DFT (r2SCAN) predicts that the (100) surface of YNiIn2 (Cmcm) (ending in YNiIn2 over YNiIn2) has an E_surf of 1.35 J m-2. DFT-PBEsol gives HgTe3Zn2 (P3m1, no. 156) (+1.2% shear strain between [1-100] and [11-20]) a lowest ω_opt(Γ) (< 0 if imaginary) of 23.13 cm⁻¹. DFT (r2SCAN) predicts that Co69B24Zr7 metallic glass (remark: a learned potential made the glass) has an isochoric specific heat capacity from harmonic phonons at 500 K of 0.472 J/(g K) and an isochoric specific heat capacity from harmonic phonons at 600 K of 0.481 J/(g K). r2SCAN+rVV10 predicts that Ba2ScGeS5 (Cmc21) has a shear modulus of 25.5 GPa, a Young's modulus of 64.8 GPa, a Poisson's ratio σ of 0.27, a density of 4.03 g/cm^3, a K of 45.1 GPa and a universal elastic anisotropy (A_U) of 0.78. DFT (r2SCAN) gives Mo6Ta (C2/m, no. 12) an interband imaginary permittivity ε″ at 0.5 eV of 38, an interband imaginary permittivity ε″ at 0.75 eV of 24, an interband imaginary permittivity ε″ at 1 eV of 28, an interband imaginary permittivity ε″ at 1.25 eV of 31, an interband imaginary permittivity ε″ at 1.5 eV of 32 and an interband imaginary permittivity ε″ at 2 eV of 28. DFT (r2SCAN) gives MnO6Sn2Zn (R3, no. 146) a density of 6.43 g/cm^3, a ΔE vs. competing phases of 49 meV/atom and a cohesion energy of 4.62 eV atom⁻¹. DFT (r2SCAN) gives MoN3Y (Cmcm, no. 63) (at 300 K) a 50% thermal conductivity accumulation frequency of 82 cm⁻¹ and a 90% thermal conductivity accumulation frequency of 224 cm⁻¹. DFT (r2SCAN) gives LaAgSi2 (Cmcm) a computed band gap E_g of 0.00 eV. r2SCAN+U gives alpha-CoV2O6 (C2/m) a maximum spin moment within an atomic sphere of 2.57 μ_B. Experimentally, it has an ordered moment of 4.77 μB (for Co, including a large orbital part, at 4 K, by neutron diffraction, on a powder). r2SCAN+rVV10 predicts that C7H6Cl2N2S (P-1, no. 2) has a computed lowest direct bandgap of 3.42 eV. HSE06 with spin–orbit coupling gives electrons in Ba4O10Ti3 (I4/mmm, no. 139) a S (600 K, doping 1e+18 cm⁻³) of -597 μV K⁻¹, a S (600 K, doping 1e+19 cm⁻³) of -399 μV K⁻¹, a S (600 K, doping 1e+20 cm⁻³) of -204 μV K⁻¹ and a S (600 K, doping 1e+21 cm⁻³) of -57 μV K⁻¹. DFT (r2SCAN) gives AsCuGa2Te2 (I-4m2, no. 119) a conduction-band effective mass of 0.04 m_e. a learned potential, quasi-harmonic to first order, on a structure that the potential relaxed and DFT didn't gives YAlO3 (Pnma) a thermal expansion coefficient along the c axis at 300 K from a machine-learned potential of 8.9 ppm/K. When it is measured, the linear thermal expansion coefficient is 9 10⁻⁶/K (perovskite, single crystal). DFT (r2SCAN) gives GaPd4SnZn2 (P4/mmm, no. 123) an interband imaginary permittivity ε″ at 0.5 eV of 33, an interband imaginary permittivity ε″ at 0.75 eV of 12, an interband imaginary permittivity ε″ at 1 eV of 5.4, an interband imaginary permittivity ε″ at 1.25 eV of 5.4, an interband imaginary permittivity ε″ at 1.5 eV of 5.0 and an interband imaginary permittivity ε″ at 2 eV of 4.0. DFT (r2SCAN) gives Ba3GeO4 (Pmn21, no. 31) (remark: signs depend on the cell's orientation) a nonlinear optical coefficient d31 of 2.27 pm/V, a nonlinear optical coefficient d32 of 0.90 pm/V and a nonlinear optical coefficient d33 of 0.33 pm/V. HSEsol gives C6H8FNO2 (P41) a computed band gap E_g of 6.91 eV.